First-principles data

- tetragonal Rb₂SnBr₂Cl₂ [#139]: r2SCAN+rVV10 shifted to the HSE06 gap ordinary refractive index at 589 nm 2.38, index of refraction for c-polarized light (589 nm) 1.98
- GaAl7As8 [P3m1]: PBEsol lowest ω_opt(Γ) (< 0 if imaginary) 32.38 cm⁻¹, lattice thermal conductivity (κxx + κyy + κzz)/3 at 300 K 37.08 W m-1 K-1, κph(300 K) perpendicular to the c axis 41.67 W m-1 K-1, c-axis lattice thermal conductivity at 300 K 27.91 W m-1 K-1, direction-averaged lattice contribution to the thermal conductivity at 300 K with every element isotopically pure 37.23 W m-1 K-1
- tetragonal GeS₂ [#122]: r2SCAN largest principal value of the r2SCAN BTE lattice thermal conductivity tensor at 300 K 8.99 W m-1 K-1
- cubic Rb₂AgAsF₆ [#225]: r2SCAN+D3(BJ)-ATM lowest ω_opt(Γ) (< 0 if imaginary) -48.50 cm⁻¹, average ε∞ 2.859, static refractive index n(0) averaged over directions 1.691, Δn (ne − no) 0.000
- monoclinic CsAg₂AuS₂ [#12]: r2SCAN+rVV10 number of electrons in occupied 5p states per Cs atom 6.0, occupied Cs 5p band centre relative to the VBM -8.37 eV, number of electrons in occupied 4d states per Ag atom 9.8, occupied Ag 4d band centre relative to the VBM -3.95 eV, number of electrons in occupied 5d states per Au atom 9.6, occupied Au 5d band centre relative to the VBM -3.64 eV
- monoclinic Zr₂CoGe [#11]: r2SCAN calculated energy band gap 0.00 eV
- orthorhombic YWN₃ [#63]: r2SCAN rms displacement of Y along the a axis at 298 K 0.058 Å, √⟨u_b²⟩ of Y at 298 K 0.076 Å, rms thermal displacement of Y atoms parallel to c at 298 K 0.069 Å, rms displacement of W along the a axis at 298 K 0.051 Å, √⟨u_b²⟩ of W at 298 K 0.068 Å, rms thermal displacement of W atoms parallel to c at 298 K 0.055 Å
- triclinic Li₃Co₃(PO₄)₄ [#1]: r2SCAN+U number of electrons in occupied 3d states per Co atom 6.8, occupied Co 3d band centre relative to the VBM -4.37 eV, number of electrons in occupied 3p states per P atom 1.0, occupied P 3p band centre relative to the VBM -5.16 eV, number of electrons in occupied 2p states per O atom 5.1, occupied O 2p band centre relative to the VBM -3.03 eV
- Co2(OH)3Cl [C2/m]: r2SCAN+U modulus of elasticity in shear 25.4 GPa, E 66.8 GPa, Poisson's ratio (μ) 0.31, mass density 3.46 g/cm3, bulk modulus 59.7 GPa, AU 0.84
- tetragonal La₂O₂Te [#139], tellurium vacancy defect (v(Te)), in the growth that favours it most: r2SCAN with HSE06 band edges (remark: further charges may be stable) midgap formation energy -0.95 eV
- rhombohedral CaZrN₂ [#166], +1% biaxial strain in the (0001) plane, other dimensions held: HSE06 calculated energy band gap 1.46 eV
- NiSe2 [Pnma]: r2SCAN+rVV10 mean atomic volume 18.2 Å³/atom; vs observed: NiSe2 (Pa-3): volume = 17.65 Å³/atom (diffraction)